Computed values

Sn$_{17}$Te$_{7}$S$_{24}$Cl$_{20}$ in P1, spin polarization neglected | r²SCAN+rVV10 | formation enthalpy: -0.68 eV per atom
Rh5Sn in Cmmm | r2SCAN meta-GGA | formation enthalpy: -0.16 eV per atom
Fe-Pt compound FePt in C2/m | r2SCAN meta-GGA | formation enthalpy: -0.28 eV per atom; vs measured: FePt (P4/mmm): formation enthalpy = -46 kJ/mol (high-temperature direct synthesis calorimetry)
GeF$_{2}$(100) (P2$_{1}$2$_{1}$2$_{1}$) with a Ni$_{3}$Sn$_{4}$(100) (C2/m) overlayer | r²SCAN+rVV10 | shortest nearest-neighbor distance across the interface: 2.00 angstrom
Sr$_{2}$CuInO$_{3}$S in P4/nmm, electrons | HSE06+SOC | thermopower at 900 K for a doping level of 1e+18 cm⁻³: -469 μV/K | thermopower at 900 K for a doping level of 1e+19 cm⁻³: -274 μV/K | thermopower at 900 K for a doping level of 1e+20 cm⁻³: -104 μV/K
C12H2AgBr2N4 in P-1 | r²SCAN+rVV10 | elastic constant C$_{44}$: 20.4 GPa | elastic constant C$_{55}$: 5.0 GPa | elastic constant C$_{66}$: 8.7 GPa | elastic constant C$_{14}$: -0.4 GPa | elastic constant C$_{15}$: -2.8 GPa | elastic constant C$_{16}$: 0.2 GPa
beta-Si3N4 in P63/m, P on Si's site next to Si on N's site | PBE0 (remark: P_Si–Si_N(-1) can rearrange into a lower defect; P_Si–Si_N(-2) can rearrange into a lower defect; P_Si–Si_N can rearrange into a lower defect) | (-1/-2) defect level above the top of the valence band: 5.29 eV
Ba$_{5}$As$_{2}$OS in Cmc2$_{1}$ | r²SCAN+SOC (remark: The undoped crystal's own electrons and holes change the coefficient by 10 μV/K or more up to 10¹⁸ per cm³ at 900 K, and the second set's often at heavier doping and lower temperature too. Those values hang on the gap, and on giving electrons and holes the same relaxation time. r2SCAN usually makes a gap too narrow. HSE06 gives these bands a gap of 1.12 eV) | intrinsic a-axis thermopower at 600 K: 62 μV/K | intrinsic a-axis thermopower at 900 K: -12 μV/K | thermoelectric power of the undoped crystal parallel to the b axis at 600 K: 403 μV/K | thermoelectric power of the undoped crystal parallel to the b axis at 900 K: 349 μV/K | S$_{c}$ (undoped, 600 K): -429 μV/K | S$_{c}$ (undoped, 900 K): -368 μV/K
Sr$_{4}$SiP$_{4}$ in P4$_{2}$/nmc, at T = 300 K | r²SCAN+rVV10 | κ$_{ph}$ ∥ a: 4.2 W/mK | κ$_{L}$ along b: 4.2 W/mK | κ$_{L}$,c: 4.3 W/mK
Ti-Al compound TiAl$_{3}$ in I4/mmm, (1 1 8)-oriented surface, TiAl$_{3}$-terminated, with TiAl$_{3}$ beneath | r2SCAN meta-GGA | work function Φ: 4.28 eV
TlC3H2Se in P-1 | r2SCAN meta-GGA | formation enthalpy: -0.01 eV per atom
V2Fe2Co2GeSi in P-4m2 | r2SCAN meta-GGA | (ρλ)_max (worst transport axis): 36.5 ×10⁻¹⁶ Ω m² | degree of spin polarization of the current: 85 %
Ca$_{6}$O$_{5}$F in C2/m | r2SCAN meta-GGA | density of electronic states at ε$_{F}$: 0.18 per eV per atom
Li2Mg2RuPdSn2 in P-4m2 | r2SCAN meta-GGA | ε″ (interband, 0.5 eV): 95 | ε″ (interband, 0.75 eV): 35 | ε″ (interband, 1 eV): 23 | ε″ (interband, 1.25 eV): 13 | ε″ (interband, 1.5 eV): 9.0 | ε″ (interband, 2 eV): 7.3
Fe-Co compound Fe$_{5}$Co$_{2}$ in R$\bar{3}$m | r2SCAN meta-GGA (remark: metallic, and in good metals electrons carry most of the heat) | Pugh's ductility index (B/G): 1.80 | longitudinal wave speed c$_{L}$: 6.46 km s⁻¹ | shear wave velocity: 3.65 km s⁻¹ | Debye-averaged speed of sound: 4.06 km s⁻¹ | Debye temperature θ$_{D}$: 535 K | minimal lattice thermal conductivity (k$_{min}$): 1.5 W/mK
hexagonal FeInO$_{3}$ | r²SCAN+U | effective mass of holes in the a–b plane: 6.4 m0 | hole effective mass along [001]: 5.0 m0